r2SCAN run on B₂Ca₂GaRh₅ (No. 127) finished: E_form = -0.68 eV per atom
r2SCAN+rVV10 run on Ba₄I₂SbTe (No. 10) finished: average volume per atom = 43.5 Å³/atom
PBE+D3 run on perovskite CoF₃K (No. 221) finished: static dielectric constant = 8.6 [experiment: static permittivity 7.01 (infrared reflectivity fit)]
BLYP run on B2 IrY finished: a = 3.484 Å [experiment: a = 3.4 Å]
r2SCAN+rVV10 run on cubic perovskite CsCdBr3 (Pm-3m) finished: ⟨q_Bader⟩(Cs) = 0.86 e, ⟨q_Bader⟩(Cd) = 1.11 e, ⟨q_Bader⟩(Br) = -0.66 e
r2SCAN+rVV10 run on MnTe₃Zn₂ (No. 156) finished: convex hull distance ΔE_hull = 18 meV/atom, atomization energy per atom = 2.92 eV per atom, volumetric mass density = 5.42 g/cm³, formation energy per atom including spin-orbit coupling = -0.518 eV per atom
r2SCAN+U run on Rb2CaCuF6 (P4/mmm) finished: convex hull distance ΔE_hull = 21 meV/atom, volumetric mass density = 4.15 g/cm³
PBEsol run on Cd₅MgTe₆ (No. 156) finished: E_form = -0.45 eV per atom
r2SCAN+DMFT at 600 K run on CaNNi (No. 131), double counting: following, kelvin: 600 finished: relative DMFT spectral weight of the magnetic ions at the poorer gap edge (taken as 0 for no gap or a gap set by a wide band) = 0.00 %
r2SCAN run on CuFeSb, (112̄0) slab, ~8 Å thick, outermost Cu replaced by Pd finished: magnetic moment per atom = 0.99 Bohr magnetons per atom
r2SCAN run on H₃NNaO₃P (No. 173) finished: ferroelectric switching barrier (upper bound) = 185 meV/atom, potential-well depth of the polar phase (upper limit) = 185 meV/atom, upper bound on the theoretical polarization switching field = 132 MV/cm, E_nonpolar − E_polar = 185 meV/atom
r2SCAN run on C₃Ta₄ (No. 160) finished: superconducting transition temperature for μ* = 0.10 = 0.00 K, superconducting transition temperature for μ* = 0.16 = 0.00 K
r2SCAN run on Au₂Sc₂Sn (No. 127) (remark: with spin-orbit coupling) finished: ΔE vs. competing phases = 59 meV/atom
r2SCAN run on FeRh8 (I4/mmm) finished: Fe local moment = 3.26 μB
r2SCAN run on Mo₂Zr₅ (No. 139) finished: average volume per atom = 20.6 Å³/atom
r2SCAN run on Mn₅NaS₈ (No. 1) finished: minimum manganese–sulfur bond distance d_min = 2.27 Å, minimum sodium–sulfur bond distance d_min = 2.98 Å
r2SCAN+U shifted to the HSE06 gap run on F₈In₂KW (No. 12) finished: long-wavelength refractive index = 2.44, electronic contribution to the dielectric constant = 5.96, Δn(λ → ∞) = 1.762, optical anisotropy Δn (589 nm) = 1.603
r2SCAN run on Hf₄N₂Pt (No. 63) finished: L* = 76, CIE a* = 1, b* coordinate in CIELAB colour space = 7, CIE 1976 a,b chroma = 7
r2SCAN run on AgGa2Te3I (Cm) finished: volumetric mass density = 5.36 g/cm³, ΔE vs. competing phases = 21 meV/atom, atomization energy per atom = 2.77 eV per atom
r2SCAN run on BaMgSi (No. 129), neutral V_Si, Si-rich chemical potentials finished: E_form = 2.13 eV
r2SCAN with HSE06 band edges run on ordered PbZr₀.₂₅Ti₀.₇₅O₃ (No. 107), V_O, Wyckoff site 4b, x = 0, y = 0.5, z = 0.07, growth conditions minimizing the defect formation energy finished: formation energy (EF = Eg/2) = 0.73 eV
HSE06 run on ordered Hf₀.₅Zr₀.₅O₂ (No. 7), V_Hf–V_O, long-range-ordered alloy (remark: v_Hf–v_O(-6) may not be converged) finished: metastable charge-state transition level (5-/6-) referenced to the VBM = 5.48 eV, metastable charge-state transition level (5-/6-) under the CBM = 0.10 eV
r2SCAN run on Li₂N₂V (001) surface (No. 137) finished: WF = 2.63 eV
r2SCAN+rVV10 run on C₁₈H₄CuF₁₀N₂O₄ (No. 2) finished: C44 = 7.4 GPa, C55 = 11.4 GPa, C66 = 5.2 GPa, C14 = 0.5 GPa, C15 = -4.7 GPa, C16 = -3.4 GPa
r2SCAN with HSE06 band edges run on B₉MgN (No. 166), Si_N (remark: further charges may be stable) finished: no-phonon line energy for hole trapping by the defect in charge state -1 = 2.13 eV, dFC (hole capture, initial charge state -1) = 0.52 eV, mean phonon energy of the q → q + 1 hole-capture transition with q = -1 = 62 meV, lower limit on the Huang–Rhys factor for hole capture by a center of charge -1 = 8.5, classical hole capture barrier from the configuration coordinate diagram (initial charge -1) = 1.22 eV, luminescence band maximum for radiative capture of a hole by the defect with charge -1 = 1.60 eV
r2SCAN+rVV10 run on AgScSe₄Zr (No. 74), N_Se (next to 1 Ag, 2 Sc and 1 Zr), sublattice concentration 1/32 finished: computed largest gap near EF = 0.530 eV, computed E_gap (HOMO-LUMO) = 0.000 eV
HSE06 run on Cd₃S₂Se (No. 71) finished: longest Cd–neighbour distance in the first coordination sphere = 2.829 Å
r2SCAN run on Pt2GaSn (Pnma) finished: n(Sn 5s) per atom summed over filled states = 1.4, centroid of the occupied Sn 5s PDOS (EF = 0) = -7.70 eV, n(Sn 5p) per atom summed over filled states = 2.4, centroid of the occupied Sn 5p PDOS (EF = 0) = -3.98 eV
HSE06 run on Pd₂RuTe₂ (No. 72) finished: computed bandgap = 0.00 eV
PBEsol run on TiPdNiAl (F-43m) finished: K0 = 176 GPa
r2SCAN run on NaO₁₂P₃Sn₄ (No. 161) finished: ⟨q_Bader⟩(Na) = 0.92 e, ⟨q_Bader⟩(Sn) = 1.46 e, ⟨q_Bader⟩(P) = 3.88 e, ⟨q_Bader⟩(O) = -1.53 e
r2SCAN run on CuS₄Se₄Zr₄ (001) surface (No. 216), 10.4 Å slab finished: surface energy γ = 0.48 J/m²